r2SCAN+rVV10 run on α-V2O5 finished: αa (300 K) = -0.6 10⁻⁶/K, αb (300 K) = -4.5 10⁻⁶/K, axial thermal expansivity αc at 300 K = 44.0 10⁻⁶/K [measured: linear thermal expansion coefficient 17.2 10⁻⁶/K (303 to 902 K, X-ray powder diffraction), linear thermal expansion coefficient 35.2 10⁻⁶/K (along c, 303 to 902 K, X-ray powder diffraction)]
r²SCAN run on ZnSe2O5 [Pbcn] finished: αa (300 K) = 5.2 10⁻⁶/K, αb (300 K) = 6.6 10⁻⁶/K, axial thermal expansivity αc at 300 K = 19.8 10⁻⁶/K
r²SCAN run on Zr8C4O [P-4m2] finished: αa (300 K) = 5.8 10⁻⁶/K, αb (300 K) = 5.8 10⁻⁶/K, axial thermal expansivity αc at 300 K = 7.2 10⁻⁶/K
r²SCAN run on GeSi3 [P-4m2] finished: αa (300 K) = 3.6 10⁻⁶/K, αb (300 K) = 3.6 10⁻⁶/K, axial thermal expansivity αc at 300 K = 3.7 10⁻⁶/K
r²SCAN run on 211 MAX phase V2AlC finished: αa (300 K) = 7.2 10⁻⁶/K, αb (300 K) = 7.2 10⁻⁶/K, axial thermal expansivity αc at 300 K = 6.5 10⁻⁶/K [measured: linear thermal expansion coefficient 9.1 10⁻⁶/K (powder, in the basal plane, 298 to 1073 K, high-temperature X-ray diffraction), linear thermal expansion coefficient 10 10⁻⁶/K (powder, along c, 298 to 1073 K, high-temperature X-ray diffraction)]